Crystal; Symmetry; Case; Method; Remark; Result; measured
C15 HoAl₂; -; -; PBEsol+SOC; not the ground state; "DOS within ~0.2 eV of EF 1.598 states/eV per atom; max. atomic spin moment ms 3.450 μB; highest atom-resolved orbital moment mL in absolute value 3.766 μB"; ordered moment = 8.6 μB (for Ho, polarized neutron diffraction)
NbPd₂CoSi₄; No. 6; lattice fixed to that of ZrPd₂CoSi₄; DFT (LDA); -; DOS within ~0.2 eV of EF 0.369 states/eV per atom; -
FeGe2; I4/mcm; +1.5% uniaxial strain along [001], other dimensions held; DFT-PBEsol; -; "DOS within ~0.2 eV of EF 0.531 states/eV per atom; spin polarization near the Fermi level -26.51 %; max. atomic spin moment ms 1.185 μB; total energy per atom referenced to zero strain 2.773 meV per atom; longitudinal stress in uniaxial tension (+) or compression (−) 4.252 GPa"; unstrained FeGe2 (I4/mcm): ordered moment = 1 μB (for Fe, 4.2 K, approximate)
MgCoZn2O6; R3; at 5 GPa; DFT-PBEsol; doubtful: the average over energy may be far from the value at the Fermi level itself, and can even change the other way; "DOS within ~0.2 eV of EF 0.467 states/eV per atom; spin polarization near the Fermi level -60.21 %"; -
SrPd2SiP; I4mm; -; MS1; -; DOS within ~0.2 eV of EF 0.430 states/eV per atom; -
Pt₂IrGe; No. 69; -; SG4; -; DOS within ~0.2 eV of EF 0.670 states/eV per atom; -
CsZn₄BiAs₂; No. 123; -; mBEEF; -; DOS within ~0.2 eV of EF 0.143 states/eV per atom; -
PdCu₄Sn; No. 216; -; rMS-RPBEl; -; DOS within ~0.2 eV of EF 0.485 states/eV per atom; -
TaNb₂Mo₃; No. 10; (001) plane strained biaxially by -0.5%; DFT-PBEsol; -; "DOS within ~0.2 eV of EF 0.626 states/eV per atom; total energy per atom referenced to zero strain 0.838 meV per atom; ⟨σ∥⟩ (tension positive) -1.370 GPa"; -
WC₂; No. 166; -; BEEF-vdW; -; DOS within ~0.2 eV of EF 0.237 states/eV per atom; -
Rh2CoAl4; P4/mmm; -; WC; -; DOS within ~0.2 eV of EF 0.481 states/eV per atom; -
Ir₂Ni; No. 164; (112̄0) plane strained biaxially by -0.75%; r2SCAN+rVV10; -; "DOS within ~0.2 eV of EF 1.132 states/eV per atom; average Fermi velocity 4.428 10⁵ m/s; total energy per atom referenced to zero strain 3.134 meV per atom; ⟨σ∥⟩ (tension positive) -5.194 GPa"; -